First-principles data

According to DFT (r2SCAN), thorium diarsenide [Pnma] (remark: metallic, and in good metals electrons carry most of the heat) has a bulk over shear modulus of 1.68, a longitudinal sound speed of 4.42 km/s, a transverse sound speed of 2.55 km/s, a mean sound speed of 2.83 km/s, a Debye temperature of 291 K and a minimum lattice thermal conductivity of 0.63 W/(m K).
According to r2SCAN+rVV10, 3R-tungsten(IV) selenide has a bulk over shear modulus of 1.42, a longitudinal sound speed of 3.30 km/s, a transverse sound speed of 1.99 km/s, a mean sound speed of 2.20 km/s, a Debye temperature of 239 K and a minimum lattice thermal conductivity of 0.54 W/(m K). When WSe2 (P63/mmc) is measured, the Debye temperature is 235 K (polycrystal, calorimetric, relaxation calorimetry).
At the DFT (r2SCAN) level, V6CuAl5 [Immm] (remark: metallic, and in good metals electrons carry most of the heat) shows a bulk over shear modulus of 1.35, a longitudinal sound speed of 7.08 km/s, a transverse sound speed of 4.33 km/s, a mean sound speed of 4.78 km/s, a Debye temperature of 586 K and a minimum lattice thermal conductivity of 1.5 W/(m K).
At the DFT (r2SCAN) level, Zr4SiC2Sb [P-6m2] (remark: metallic, and in good metals electrons carry most of the heat) shows a bulk over shear modulus of 2.03, a longitudinal sound speed of 6.15 km/s, a transverse sound speed of 3.36 km/s, a mean sound speed of 3.74 km/s, a Debye temperature of 433 K and a minimum lattice thermal conductivity of 1.1 W/(m K).
At the r2SCAN+rVV10 level, C9H8O4S [P-1] shows a bulk over shear modulus of 2.51, a longitudinal sound speed of 3.88 km/s, a transverse sound speed of 1.98 km/s, a mean sound speed of 2.22 km/s, a Debye temperature of 308 K and a minimum lattice thermal conductivity of 0.95 W/(m K).
According to DFT (r2SCAN), Sc2Pd9Sb [P4/mmm] (remark: metallic, and in good metals electrons carry most of the heat) has a bulk over shear modulus of 2.41, a longitudinal sound speed of 4.97 km/s, a transverse sound speed of 2.57 km/s, a mean sound speed of 2.88 km/s, a Debye temperature of 341 K and a minimum lattice thermal conductivity of 0.89 W/(m K).
According to DFT (r2SCAN), Ga8BiAs7 [F-43m] has a bulk over shear modulus of 1.54, a longitudinal sound speed of 4.70 km/s, a transverse sound speed of 2.77 km/s, a mean sound speed of 3.07 km/s, a Debye temperature of 318 K and a minimum lattice thermal conductivity of 0.69 W/(m K).
According to DFT (r2SCAN), Zn2In2Ga3 [C2/m] (remark: metallic, and in good metals electrons carry most of the heat) has a bulk over shear modulus of 5.11, a longitudinal sound speed of 3.14 km/s, a transverse sound speed of 1.24 km/s, a mean sound speed of 1.40 km/s, a Debye temperature of 155 K and a minimum lattice thermal conductivity of 0.43 W/(m K).
According to DFT (r2SCAN), La2RuAuN [P4/mmm] (remark: metallic, and in good metals electrons carry most of the heat) has a bulk over shear modulus of 2.68, a longitudinal sound speed of 4.24 km/s, a transverse sound speed of 2.12 km/s, a mean sound speed of 2.37 km/s, a Debye temperature of 255 K and a minimum lattice thermal conductivity of 0.61 W/(m K).
At the r2SCAN+U level, SrV4O10 [P-1] shows a bulk over shear modulus of 2.19, a longitudinal sound speed of 6.44 km/s, a transverse sound speed of 3.43 km/s, a mean sound speed of 3.83 km/s, a Debye temperature of 487 K and a minimum lattice thermal conductivity of 1.3 W/(m K).
At the DFT (r2SCAN) level, YRhPdSi2 [I-4m2] (remark: metallic, and in good metals electrons carry most of the heat) shows a bulk over shear modulus of 2.17, a longitudinal sound speed of 5.84 km/s, a transverse sound speed of 3.12 km/s, a mean sound speed of 3.49 km/s, a Debye temperature of 408 K and a minimum lattice thermal conductivity of 1.0 W/(m K).
According to DFT (r2SCAN), Sc6C2SeS3 [C2/m] (remark: metallic, and in good metals electrons carry most of the heat) has a bulk over shear modulus of 1.39, a longitudinal sound speed of 7.48 km/s, a transverse sound speed of 4.53 km/s, a mean sound speed of 5.01 km/s, a Debye temperature of 585 K and a minimum lattice thermal conductivity of 1.4 W/(m K).